Cu3NbSeS3 (R3m, No. 160) | DFT (r2SCAN) | high-frequency dielectric constant ε∞ 6.35 | ionic dielectric constant 0.30 | refractive index 2.52 | refractive index anisotropy (Δn) 0.017 | optical reflectivity at photon energies below Eg 0.186 | electronic contribution to the polarizability 25.8 Å³ per formula unit
CaZn(AsO4)(OH) (P212121), holes | r2SCAN + SOC | maximum power factor divided by relaxation time at 300 K 14 ×10¹⁰ W/(m K² s) | maximum power factor divided by relaxation time at 600 K 19 ×10¹⁰ W/(m K² s) | maximum power factor divided by relaxation time at 900 K 21 ×10¹⁰ W/(m K² s)
La3AgO6 (P2/m, No. 10) | DFT (r2SCAN) | elastic constant C11 196 GPa | elastic constant C12 92.9 GPa | elastic constant C13 101 GPa | elastic constant C22 279 GPa | elastic constant C23 55.6 GPa | elastic constant C33 158 GPa
I-42d CuInSe2(110) on I-42d CuInS2(110) | r2SCAN+rVV10 with HSE06 band edges (remark: this method missed its lab check) | conduction band lineup (CuInSe2 measured from CuInS2) -0.15 eV
La3Au4In4 (Immm, No. 71) | DFT (r2SCAN) | interband ε2 averaged over 800–2500 nm 35
MgGaCrS4 (Imma, No. 74) | DFT (r2SCAN) | rms displacement u_rms of Mg along [100] at T = 298 K 0.095 Å | RMS atomic displacement (Mg, b axis, 298 K) 0.093 Å | square root of the c-axis mean-square displacement (MSD) of Mg at 298 K 0.092 Å | rms displacement u_rms of Ga along [100] at T = 298 K 0.089 Å | RMS atomic displacement (Ga, b axis, 298 K) 0.103 Å | square root of the c-axis mean-square displacement (MSD) of Ga at 298 K 0.096 Å
BaSnF6 (Fm-3m, No. 225), (001)-plane biaxial strain: +1.6% | DFT-PBEsol | static dielectric constant κ 5.1
Ba2LaInSe4 (P2/m, No. 10), (10-1) face, terminated by half a plane of BaIn over Se | r2SCAN+rVV10 | shift of the outer Ba atoms toward the vacuum, relative to the slab midplane 0.27 Å | shift of the outer In atoms toward the vacuum, relative to the slab midplane -0.37 Å
Zn2VO4 (Imma, No. 74) | r2SCAN+U | calculated band-gap energy 1.31 eV
Cu3Mn3S8 (R-3m, No. 166) | DFT (r2SCAN) | elastic constant C11 141 GPa | elastic constant C12 58.8 GPa | elastic constant C13 54.7 GPa | elastic constant C33 150 GPa | elastic constant C44 26.3 GPa | elastic constant C14 9.7 GPa
Ba2Au15Sn2 (R-3m, No. 166) | DFT (r2SCAN) | total DOS at the Fermi energy calculated with SOC 0.33 per eV per atom
ordered In0.2Al0.8Sb (I-4, No. 82), in the unit cell of GaAl4Sb5 | DFT (r2SCAN) (remark: without LO-TO splitting) | highest optical phonon frequency at Γ 325 1/cm
(BF3)(SOF2)(CF4)2 (P1), (10-1) surface | r2SCAN+D4 | specific surface energy 0.07 J m⁻²
LaBiZnO4 (Pnma, No. 62), non-spin-polarized | r2SCAN+rVV10 | calculated band-gap energy 3.24 eV
chalcopyrite AgGaS2 | hybrid DFT (HSE06) | E_f -0.64 eV atom⁻¹ [expt.: formation enthalpy -302.8 kJ/mol (298 K, EMF)]
skutterudite Sn3Ir2S3 | DFT (r2SCAN) | D_calc 8.28 g/cm³ | energy above the convex hull of competing phases -48 meV atom⁻¹ | atomisation energy per atom 4.67 eV atom⁻¹ [expt.: IrSn1.5S1.5 (alloy, skutterudite-type, ordered anions, R-3): density 8.42 g/cm³ (298 K, X-ray density)]
Zr(AsO4)F (C2/m, No. 12), at 300 kelvin | DFT (r2SCAN) | Λ_median of heat-carrying phonons 23 nm | median group velocity vg of the heat carriers 3.3 km/s | median lifetime of heat-carrying phonons 5.7 ps
orthorhombic AgCNS (Pnnm), -1% uniaxial strain along [001] | DFT (r2SCAN) | volume 19.9 Å³/atom [expt.: unstrained AgCNS (Pnnm): volume 20.16 Å³/atom (diffraction)]
Os/InAlAs2(110) Schottky junction | r2SCAN with HSE06 band edges (remark: this method failed a lab check: a barrier's change between two contacts on one III–V crystal; this method failed a lab check: a barrier's change between two nitrides or other such compounds on Si or Ge) | electron Schottky barrier 0.08 eV | hole Schottky barrier 1.28 eV
BaRhZn2Ga (P4/mmm) | DFT (r2SCAN) | N(EF) 0.47 per eV per atom
Sc4Pb2N (I4/mmm, No. 139) | DFT (r2SCAN) | CIELAB lightness L* 74 | CIELAB red-green coordinate a* 0.00 | b* coordinate in CIELAB colour space 9 | colour coordinate C* (CIELAB) 9
Cs2TiCl2F4 (C2/m, No. 12) | hybrid DFT (HSE06) | calculated band-gap energy 4.85 eV
BiInTe2 (R3m, No. 160), F(Te), Wyckoff position 3a at (0, 0, 0.59), chemical potentials most favourable to the defect | r2SCAN+rVV10 with HSE06 band edges (remark: The perfect crystal gains by a distortion that a defect or a carrier set off in another calculation, so it is probably unstable at 0 K, and these numbers are for the undistorted form) | formation energy in the +1 charge state with the Fermi level at the valence band maximum 0.95 eV | formation energy in the 0 charge state with the Fermi level at the valence band maximum 0.72 eV | formation energy in the -1 charge state with the Fermi level at the valence band maximum 0.72 eV
ordered ZnGe0.5Si0.5P2 (I-4, No. 82), conduction-band electrons | r2SCAN + SOC | maximum PF/τ at 300 K with a Seebeck coefficient of at least 100 μV/K in magnitude 4.1 ×10¹⁰ W/(m K² s) | maximum PF/τ at 600 K with a Seebeck coefficient of at least 100 μV/K in magnitude 27 ×10¹⁰ W/(m K² s)